First-principles data

Experimentally, undoped CaF2 (Fm-3m) has a band gap of 12.0 eV (298 K). Calculations on Ba substituting for Ca in CaF2 (Fm-3m) (25% Ba) with DFT-HSE06 yield a theoretical largest gap near E$_F$ of 8.542 eV and a theoretical energy separation between the highest filled and lowest empty states of 8.542 eV.
With rSCAN, we obtain for Ga6AlAsSb6 (Imm2) a theoretical largest gap near E$_F$ of 0.544 eV and a theoretical energy separation between the highest filled and lowest empty states of 0.544 eV.
Calculations on a two-dimensional (2D) nanosheet of MoSeTe$_3$W with revTPSS yield a theoretical largest gap near E$_F$ of 1.098 eV and a theoretical energy separation between the highest filled and lowest empty states of 1.098 eV.
Experiment gives BeO (P63mc) a band gap of 10.6 eV. Calculations on wurtzite BeO (P63mc) with LAK yield a theoretical largest gap near E$_F$ of 9.099 eV and a theoretical energy separation between the highest filled and lowest empty states of 9.099 eV.
With DFT-r2SCAN, we obtain for a neutral copper interstitial (Cu$_{\mathrm{i}}$) in Al$_2$GaIn$_3$P$_6$ (No. 8) (36-atom cell) a theoretical largest gap near E$_F$ of 1.249 eV and a theoretical energy separation between the highest filled and lowest empty states of 0.000 eV.
Calculations on silicon incorporated on the aluminum sublattice (SiAl) (site 2 of 2) in Al$_3$InN$_6$Sc$_2$ (No. 164) (1 in 12) with DFT-HSE06 yield a theoretical largest gap near E$_F$ of 2.161 eV and a theoretical energy separation between the highest filled and lowest empty states of 0.000 eV.
Calculations on sodalite-type tetracalcium trialuminate with WC yield a theoretical largest gap near E$_F$ of 4.040 eV and a theoretical energy separation between the highest filled and lowest empty states of 4.040 eV.
With DFT-HSE06, we obtain for N substituting for O (site 1 of 7) in PbFe2P4O14 (P-1) (1 in 28) (remark: not the ground state) a theoretical largest gap near E$_F$ of 2.409 eV, a theoretical energy separation between the highest filled and lowest empty states of 2.409 eV, a total spin magnetic moment of the cell of 19 Bohr magnetons and a largest atomic spin magnetic moment of 4.313 Bohr magnetons.
With TASK, we obtain for germanium incorporated on the arsenic sublattice (GeAs) in AsB$_4$P$_2$Sb (No. 8) (1 in 4) a theoretical largest gap near E$_F$ of 0.842 eV and a theoretical energy separation between the highest filled and lowest empty states of 0.000 eV.
Calculations on the neutral boron self-interstitial (B$_{\mathrm{i}}$) in BMgO$_3$Rb (No. 198) (24-atom cell) with DFT-HSE06 yield a theoretical largest gap near E$_F$ of 3.845 eV, a theoretical energy separation between the highest filled and lowest empty states of 1.851 eV, a total spin magnetic moment of the cell of 1 Bohr magnetons and a largest atomic spin magnetic moment of 0.076 Bohr magnetons.
In the lab, Li0.5Ag0.5GaSe2 (alloy, I-42d) shows a band gap of 2.2 eV. Calculations on AgGa$_2$LiSe$_4$ (No. 82) with DFT-r2SCAN yield a theoretical largest gap near E$_F$ of 1.781 eV and a theoretical energy separation between the highest filled and lowest empty states of 1.781 eV.
With DFT-HSE06, we obtain for a neutral missing thallium atom (VTl) (site 1 of 2) in AsBiTe$_4$Tl$_2$ (No. 10) (32-atom cell) a theoretical largest gap near E$_F$ of 0.635 eV and a theoretical energy separation between the highest filled and lowest empty states of 0.000 eV.
With DFT-PBEsol, we obtain for a neutral missing aluminum atom (VAl) (site 6 of 8) in Al$_8$As$_5$PSb$_2$ (No. 6) (64-atom cell) a theoretical largest gap near E$_F$ of 0.715 eV and a theoretical energy separation between the highest filled and lowest empty states of 0.000 eV.
With DFT-r2SCAN, we obtain for the neutral sulfur self-interstitial (S$_{\mathrm{i}}$) in Cd$_3$S$_4$Zn (No. 6) (32-atom cell) a theoretical largest gap near E$_F$ of 1.075 eV and a theoretical energy separation between the highest filled and lowest empty states of 1.075 eV.
With DFT-HSE06, we obtain for Te substituting for S (next to 2 Sn and 1 Ti) in a sheet of TiSn3S2Se6 (12.5% Te) a theoretical largest gap near E$_F$ of 0.746 eV and a theoretical energy separation between the highest filled and lowest empty states of 0.746 eV.
Measurements on Bi2OS2 (P4/nmm) find an optical gap of 0.99 eV (from a Tauc plot that assumes a direct transition, at an unstated temperature, by diffuse reflectance, on a powder). With DD-r²SCANH, we obtain for arsenic incorporated on the sulfur sublattice (AsS) (4-fold site) in Bi$_2$OS$_2$ (No. 67) (1 in 12) (remark: doubtful: a missing or small moment may come from starting with too little spin, or none) a theoretical largest gap near E$_F$ of 0.723 eV, a theoretical energy separation between the highest filled and lowest empty states of 0.000 eV, a total spin magnetic moment of the cell of 0.000 Bohr magnetons and a largest atomic spin magnetic moment of 0.000 Bohr magnetons.
Measurements on Cu2RbS4V (Ama2) find a band gap of 1.45 eV (optical measurement). Calculations on Cu$_2$RbS$_4$V (No. 40) with DD-PBE0 yield a theoretical largest gap near E$_F$ of 2.522 eV and a theoretical energy separation between the highest filled and lowest empty states of 2.522 eV.
Experiment gives Bi2SeTe2 (R-3m) a band gap of 0.29 eV (maximum of Bi2Te3-Bi2Se3 alloy series, near this composition). Calculations on tetradymite-type Bi$_2$SeTe$_2$ with rev-vdW-DF2 yield a theoretical largest gap near E$_F$ of 0.263 eV and a theoretical energy separation between the highest filled and lowest empty states of 0.263 eV.
With DFT-r2SCAN, we obtain for nitrogen incorporated on the oxygen sublattice (NO) (next to 2 Ge and 1 Ti) in Ge$_2$HfO$_8$Ti (No. 47) (1 in 32) a theoretical largest gap near E$_F$ of 1.804 eV and a theoretical energy separation between the highest filled and lowest empty states of 1.804 eV.
Calculations on a neutral missing sulfur atom (VS) (site 2 of 2) in KRbS$_4$Sc$_2$ (No. 187) (32-atom cell) with PBE0 (remark: doubtful: the moment doesn't fit the electron count, so bands are partly filled on this k-mesh) yield a theoretical largest gap near E$_F$ of 1.368 eV, a theoretical energy separation between the highest filled and lowest empty states of 0.000 eV, a total spin magnetic moment of the cell of 1.5 Bohr magnetons and a largest atomic spin magnetic moment of 0.123 Bohr magnetons.
Calculations on a Cl-on-O substitution in monoclinic lithium nitrate (C2/c) (1 in 18) with PBE0@PBE yield a theoretical largest gap near E$_F$ of 3.312 eV, a theoretical energy separation between the highest filled and lowest empty states of 3.312 eV, a total spin magnetic moment of the cell of 1 Bohr magnetons and a largest atomic spin magnetic moment of 0.181 Bohr magnetons.
With DFT-r2SCAN, we obtain for iodine incorporated on the chlorine sublattice (ICl) (12-fold site) in Ba$_2$Cl$_6$Sr (No. 189) (1 in 36) a theoretical largest gap near E$_F$ of 4.278 eV and a theoretical energy separation between the highest filled and lowest empty states of 4.278 eV.
Calculations on a neutral missing sodium atom (VNa) (site 2 of 2) in I$_6$InNa$_2$Y (No. 146) (30-atom cell) with DFT-HSE06 yield a theoretical largest gap near E$_F$ of 2.153 eV, a theoretical energy separation between the highest filled and lowest empty states of 0.502 eV, a total spin magnetic moment of the cell of 1 Bohr magnetons and a largest atomic spin magnetic moment of 0.347 Bohr magnetons.
Calculations on a neutral Pt vacancy in Rb2PtH4 (P42/mnm) (56-atom cell) with DFT-HSE06 yield a theoretical largest gap near E$_F$ of 3.303 eV and a theoretical energy separation between the highest filled and lowest empty states of 3.303 eV.